Calculated properties

Formula  Space group  Case  Functional  Remark  Result  measured
AgCuHgSiSe4  #82  Vac_Si  r²SCAN with HSE06 band edges  further charges may be stable  no-phonon line energy for hole trapping by the defect in charge state +1 0.55 eV; structural relaxation energy after a defect of charge +1 captures a hole 0.20 eV; mean phonon energy E_ph for capture of a hole by the +1 charge state 16 meV; S (Huang–Rhys, lower bound) for h⁺ capture at q = +1 12.2; classical NMP hole-capture barrier (initial charge state +1) 0.16 eV; peak emission energy E_em for hole capture at charge +1 (if radiative) 0.35 eV  -
La2Y3Co  #2  -  r2SCAN  -  Y–Co nearest-neighbor distance 2.57 Å; La–Co nearest-neighbor distance 2.92 Å; La–Y nearest-neighbor distance 3.41 Å  -
KNa2VO4  #121  (100) surface, 11.5 Å film  HSE06  -  calculated band gap 5.09 eV  -
Li2TeBr6  P-31m  -  r²SCAN shifted to the HSE06 gap+SOC  -  n_o(589 nm) 2.68; RI at 589 nm (along c) 2.59  -
hcp titanium  -  +1% uniaxial strain along [11-20], other dimensions held  HSE06  -  calculated band gap 0.00 eV  unstrained Ti (P63/mmc): band gap = 0 eV (a metal, no gap)
GaAl2BP4  #160  -  PBEsol  -  average volume per atom 18.1 Å³ per atom  -
BiCuZrS4  #74  -  r2SCAN  -  effective mass of electrons along the crystallographic b axis 0.31 mₑ; electron effective mass along the a axis 0.41 mₑ; electron effective mass m_e* along the c direction 0.62 mₑ  -
SrLaSbTe  #160  Vac_Te  HSE06  further charges may be stable  (2+/1+) level relative to the valence band maximum 0.60 eV; (2+/1+) level's depth below the conduction band minimum 0.31 eV  -